Simulation summary

crystal & symmetry & case & method & result & measured \\
\hline
LiMnF3 & Pm-3m & - & r²SCAN & crystallographic density Dx 4.21 g/cm³; decomposition energy (negative if stable) 341 meV atom⁻¹; E_coh 4.15 eV/atom & - \\
Ti5O7 & C2/m & - & r²SCAN & atomic volume 10.1 Å³/atom & - \\
wolframite-type ScNbO4 & P2/c & - & r²SCAN & crystallographic density Dx 4.80 g/cm³; decomposition energy (negative if stable) -54 meV atom⁻¹; E_coh 7.00 eV/atom & - \\
CoF3 & Cmmm & transition: Néel & r²SCAN+U fit to orders, Monte Carlo & T_N from exchange constants fitted to spin-configuration energies 621 K & CoF3 (R-3c): Néel temperature = 460 K \\